[r2SCAN] NdThOs3Si3 (space group P4/nmm, no. 129): rigidity modulus = 72.1 GPa, Young's modulus of elasticity = 182 GPa
[r2SCAN] HfTaTe (space group P4/nmm, no. 129): spin polarization of the current (negative for minority spin) = 0.0 %, minimum plasma energy ħω_p over all directions = 1.64 eV, largest principal value of the plasma frequency tensor = 3.54 eV, resistivity × mean free path (ρλ) = 21.1 10⁻¹⁶ Ω m², minimum ρλ over the transport axes = 15.7 10⁻¹⁶ Ω m², worst-axis ρλ product = 67.9 10⁻¹⁶ Ω m²
[HSE06] BiCd2O2(AsO4) (space group Cmc21, no. 36): calculated energy band gap = 3.85 eV
[Pollmann-Büttner model on r²SCAN, with the ions' screening] LiBC (space group P63/mmc): direct exciton binding energy including phonon screening = 0.0066 eV, direct-exciton radius r_exc including lattice polarization = 71.2 Å
[r2SCAN] Mg3OsH8 (space group P-3m1, no. 164): ρ_calc = 4.29 g/cc, energy above the lowest-energy combination of other phases = 81 meV per atom, E_coh = 2.95 eV per atom
[RPBE] Zn2Cd2HgSe5 (space group P3m1, no. 156) (remark: doubtful: the gap is so narrow that the bands may be inverted): hole effective mass mh* harmonically averaged over directions = 0.167 m_0
[r2SCAN] TlSnTeCl (space group R3m, no. 160): ρ_calc = 5.97 g/cc, energy above the lowest-energy combination of other phases = 53 meV per atom, E_coh = 2.88 eV per atom
[r²SCAN+rVV10] SnO(SO4) (space group C2/c, no. 15): V/N = 12.9 Å^3/atom
[r2SCAN] TlPdF3 (space group Pm-3m, no. 221): formation enthalpy = -1.68 eV per atom
[r2SCAN] Th2Ni17 (space group R-3m): magnetic moment per atom = 0.38 μ_B/atom
[PBE] rutile tin dioxide, pressurized to 12 GPa: calculated Eg^dir = 1.253 eV; vs measured: SnO2 (P42/mnm) at ambient pressure: band gap = 3.6 eV (300 K, optical)
[r2SCAN] CaAsS3 (space group P21/c, no. 14): ρ_calc = 2.98 g/cc, energy above the lowest-energy combination of other phases = 53 meV per atom, E_coh = 3.78 eV per atom
[r2SCAN] Hf2NCl2 (space group R-3m), wavelength: 633, thickness: 10: minimum ħω_p over polarizations = 0.61 eV, optical reflectivity at a wavelength of 633 nm = 54 %, plasmonic FOM (−Re ε/Im ε) at 633 nm = 0.09, L* = 74, color coordinate a* = 2, colour coordinate b* = 10
[DD-r²SCANH with spin-orbit coupling] KIBr2Cl2 (space group I4cm, no. 108): calculated energy band gap = 3.61 eV
[PBEsol] In5GaBi6 (space group P-4m2), +0.75% biaxial strain in the (100) plane (remark: doubtful): density of electronic states g(E) within roughly 0.4 eV on either side of the Fermi level = 0.270 states/eV per atom, E_strain = 0.440 meV per atom
[PBEsol] TiTaNbAl5 (space group P4/mmm, no. 123): lowest zone-center optical phonon frequency (negative if imaginary) = 136.1 cm^-1
[PET-OMAD-S (machine-learned potential)] Hf5ZrN6 (space group C2/m, no. 12), biaxially strained by -3% in the (001) plane, cell otherwise fixed: E_strain = 39.20 meV per atom, average in-plane stress (σxx + σyy)/2 (tensile > 0) = -19.40 GPa
[r²SCAN, for the best-conducting or the mean polarisation] Y2MgRu2 (space group I4/mmm, no. 139) (remark: above a zero of ε1 at 1.61 eV that is too damped to count): first plasmon energy Ep (best-conducting or mean polarisation) = 11.17 eV
[optB86b-vdW] potassium yttrium tetrafluoride (space group I41/amd, no. 141): calculated Eg^dir = 7.09 eV
[r2SCAN] BaRh6B4 (space group P6/mmm, no. 191): V/N = 14.4 Å^3/atom
[r2SCAN] α-ThSi2-type lanthanum disilicide: magnetic moment per atom = 0.00 μ_B/atom
[HSE06@PBE] wurtzite aluminum nitride, -1.5% isotropic strain within the (0001) plane: calculated energy band gap = 5.87 eV; vs measured: unstrained AlN (P63mc): band gap = 6.0 eV (direct)
[PBEsol] NiAgRh2 (space group I4/mmm, no. 139): aggregate compressional wave velocity VP = 5.238 km s⁻¹, polycrystalline shear wave velocity = 2.578 km s⁻¹, Debye temperature from elastic constants = 361.3 K
[vdW-DF] fcc aluminum, uniaxial strain ∥ [001]: +2%, transverse dimensions constant: calculated energy band gap = 0.00 eV; vs measured: unstrained Al (Fm-3m): band gap = 0 eV (a metal, no gap)
[r2SCAN] Li3Al3SiCl16 (space group P-43n, no. 218): V/N = 27.3 Å^3/atom
[r2SCAN] CoCl2·2H2O (space group Immm): largest atom-resolved magnetic moment = 2.46 μ_B, saturation magnetic polarisation Js = 0.00 T, energy of the lowest non-ferromagnetic order relative to the ferromagnetic state = -95 meV per magnetic atom; vs measured: CoH4(ClO)2 (C2/m): ordered moment = 3.3 μB (for Co, roughly, in a ferrimagnetic phase that a magnetic field induces, by neutron diffraction, on a single crystal), saturation moment per atom = 0.3333 μB (in a saturating field, 4 K, magnetization)
[PBEsol] Tl knocked out of GaSb at −1.2% strain: formation energy of the Frenkel defect = 2.84 eV
[PBEsol] NiHg (space group Pm-3m, no. 221): V/N = 14.7 Å^3/atom; vs measured: NiHg (P4/mmm): volume = 13.99 Å³/atom (diffraction)
[GW (G0W0@PBE)] GaBP2 (space group P3m1): calculated Eg^dir = 1.791 eV
[PBE+D3(BJ)] InPN2 (space group P3m1, no. 156), ultrathin sheet, N = 2 layers: cleavage energy = 0.40 J/m^2
[r²SCAN+rVV10] Li5Sn6 (space group Immm, no. 71): formation enthalpy = -0.29 eV per atom
[r²SCAN+U+rVV10] CsTiCl4 (space group P4/mbm, no. 127): ρ_calc = 3.06 g/cc, energy above the lowest-energy combination of other phases = 72 meV per atom